DFT results

* SnVO(PO$_{4}$) [P$\bar{1}$, no. 2]: r²SCAN+U EFG V$_{zz}$ (Sn) -28.5 ×10²¹ V/m², tin electric field gradient (EFG) asymmetry parameter 0.43, EFG V$_{zz}$ (V) -6.66 ×10²¹ V/m², vanadium electric field gradient (EFG) asymmetry parameter 0.14, magnitude of the V quadrupole coupling constant 8.37 MHz, highest V NQR frequency 1.79 MHz
* vertical SnSe$_{2}$/PdS$_{2}$ heterostructure of monolayers: HSE06 with r²SCAN's spin-orbit shift calculated bandgap of the bottom layer 2.21 eV, calculated bandgap of the top layer 1.45 eV
* MnVW4Se12 [Amm2]: r²SCAN+rVV10 formation enthalpy -0.56 eV per atom
* Sr$_{2}$Zn$_{3}$SnGe$_{4}$ [P$\bar{4}$m2, no. 115]: r2SCAN DOS(E$_{F}$) 0.21 per eV per atom
* Ba2Mg2SeS3 [Pmm2], -1% uniaxial strain along [001]: PBEsol (remark: without LO-TO splitting) maximum zone-center phonon frequency (no LO-TO splitting) 340 cm-1
* Ta$_{4}$Co$_{2}$N [Fd$\bar{3}$m, no. 227]: r2SCAN root-mean-square displacement of Ta along one axis at 0 K 0.027 Å, root-mean-square displacement of Co along one axis at 0 K 0.040 Å, root-mean-square displacement of N along one axis at 0 K 0.048 Å
* LaIn$_{2}$Sb [P4/mmm, no. 123]: r²SCAN+rVV10 D(E$_{F}$) with spin-orbit interaction 0.51 per eV per atom
* HfSnSi$_{2}$O$_{7}$ [C2, no. 5], Al-on-Si substitution: r²SCAN with HSE06 band edges N$_{unpaired}$ (q = +1) 0.00, N$_{unpaired}$ (q = 0) 1, N$_{unpaired}$ (q = -1) 0.00
* SnPtS3Se [Cm]: r²SCAN+rVV10 directional harmonic mean hole mass ⟨1/m$_{h}$*⟩⁻¹ 0.452 mₑ
* C$_{6}$H$_{12}$S$_{2}$ [P$\bar{1}$, no. 2], P = 1.5 GPa: M06-SX calculated band gap 3.62 eV
* Y$_{2}$OS$_{2}$ [Pnma, no. 62]: r2SCAN calculated band gap 1.92 eV
* tetragonal ZrO$_{2}$(001) on top of rock-salt LiF(100): r²SCAN+rVV10 with HSE06 band edges VBO (film − the substrate) 1.56 eV, CBO (film − the substrate) -4.59 eV
* Zn$_{4}$O(AsO$_{4}$)$_{2}$ [P2$_{1}$/c, no. 14], O-site vacancy, 4e site (0.49, 0.17, 0.01): HSE06 (remark: further charges may be stable) transition level (2+/0) above E$_{v}$ 2.75 eV, transition level (2+/0) below E$_{c}$ 1.05 eV
* La$_{2}$Pt$_{3}$Al$_{9}$ [C2/c, no. 15]: r2SCAN stiffness coefficient c$_{46}$ 1.7 GPa
* skutterudite IrP$_{3}$, H interstitial, Δμ at the growth limit of lowest defect ΔH$_{f}$: r²SCAN with HSE06 band edges defect formation enthalpy with the Fermi energy at midgap 1.20 eV
* NbN$_{2}$F$_{5}$ [Imm2, no. 44]: r²SCAN+rVV10 (remark: without LO-TO splitting) maximum zone-center phonon frequency (no LO-TO splitting) 2416 cm-1
* amorphous Al$_{0.77}$Hf$_{0.23}$O$_{0.662}$N$_{0.636}$: r²SCAN+rVV10 (remark: a learned potential made the glass) volumetric mass density 5.091 g/cc, E 180 GPa, ⟨CN_cation⟩ 4.60, average bond distance 1.938 Å, ΔE$_{f}$ -2.33 eV per atom
* YTe$_{2}$ [P4/nmm, no. 129]: r²SCAN+rVV10 percent expansion of the a axis for 1% volume expansion 0.33, percent expansion of the c axis for 1% volume expansion 0.35
* SbSeCl [P6$_{3}$mc, no. 186]: HSE06+D3(BJ) formation enthalpy -0.54 eV per atom
* YRhSn [Pnma, no. 62]: r2SCAN ω$_{p}$ 3.78 eV, rms Fermi velocity ⟨v_F²⟩^(1/2) 4.74 ×10⁵ m/s, λ × ρ$_{0}$ 17.5 ×10⁻¹⁶ Ω m², lowest plasma frequency ω$_{p}$ 2.73 eV, largest principal value of ω$_{p}$ 4.30 eV, electrical resistivity times electron mean free path (ρ·λ) for transport along the best axis 13.6 ×10⁻¹⁶ Ω m²
* hexagonal LaBr$_{3}$(10$\bar{1}$1) grown on cubic GaAs(110), fit 3: r²SCAN+rVV10 work of separation 0.368 J m⁻², minimum atom–atom distance between film and substrate 2.55 Å, interfacial dipole 0.192 eV
* ScPtAuIn [F$\bar{4}$3m, no. 216]: r2SCAN CIE L* 76, CIELAB a* 12, b* value 17, chroma (C*$_{ab}$) 20
* NaAlSe2 [I-42d], neutral Al-on-Na antisite, 32-atom cell, from the pure elements: PBEsol formation enthalpy 2.86 eV
* Nd5Sb3 [P63/mcm]: r²SCAN+rVV10 shear modulus 36.3 GPa, E 91.9 GPa, Poisson's coefficient ν 0.27, ρ$_{calc}$ 7.44 g/cc, hydrostatic bulk modulus 65.6 GPa, elastic anisotropy index Aᵁ 0.05
* monoclinic As$_{2}$Te$_{3}$(100) grown on cubic AgBr(100): r²SCAN+rVV10 work of separation 0.351 J m⁻², minimum atom–atom distance between film and substrate 2.76 Å, interfacial dipole -0.713 eV
* cation-ordered wurtzite Zn$_{3}$WN$_{4}$: r2SCAN (remark: signs depend on the cell's orientation) piezoelectric stress coefficient e$_{15}$ 0.13 C m⁻², piezoelectric stress coefficient e$_{24}$ 0.27 C m⁻², piezoelectric stress coefficient e$_{31}$ 0.34 C m⁻², piezoelectric stress coefficient e$_{32}$ 0.27 C m⁻², piezoelectric stress coefficient e$_{33}$ -0.62 C m⁻²
* Cu$_{3}$AsS$_{4}$ [I$\bar{4}$2m, no. 121], T = 300 K: r2SCAN lattice component of thermal conductivity (κ$_{l}$) 5.2 W/m·K, phonon thermal conductivity of the isotopically pure crystal 5.2 W/m·K, lattice contribution to the thermal conductivity with 100 nm grains 2.8 W/m·K, lattice thermal diffusivity 2.5 mm²/s, isochoric heat capacity Cv 2.09 MJ/(m³ K), anharmonic phonon line width in % of frequency (heat-capacity-weighted average) 3.4 [observed: Cu3AsS4 (Pmn21): thermal conductivity 3.02 W/(m K) (300 K)]
* NpH2 [Fm-3m], (111) surface, 14.8 Å film: rVV10 (remark: not the ground state; doubtful: it includes the strain energy of another functional's geometry) surface energy σ 1.14 J m⁻²
* CaPbCu2F8 [I-4]: r2SCAN hole effective mass m$_{h}$* in the (001) plane 2.7 mₑ
* BaSr$_{4}$Mo$_{5}$O$_{15}$ [P4/mmm, no. 123]: HSE06 max. abs. magnetic moment per Mo atom (within atomic spheres) 1.16 Bohr magnetons
* Mo$_{2}$NiP$_{3}$ [C2/m, no. 12]: r2SCAN σ$_{abs}$/V for a small spherical nanoparticle in water at λ = 400–700 nm 12 μm²/μm³, σ$_{abs}$/V for a small spherical nanoparticle in water at λ = 700–1350 nm 4.5 μm²/μm³
* weberite Sr$_{2}$Sb$_{2}$O$_{7}$, negative charge carriers (e⁻): HSE06 + spin-orbit coupling Seebeck coefficient α for a doping density of 1e+18/cm³ at 300 K -352 μV K⁻¹, Seebeck coefficient α for a doping density of 1e+19/cm³ at 300 K -167 μV K⁻¹, Seebeck coefficient α for a doping density of 1e+20/cm³ at 300 K -47 μV K⁻¹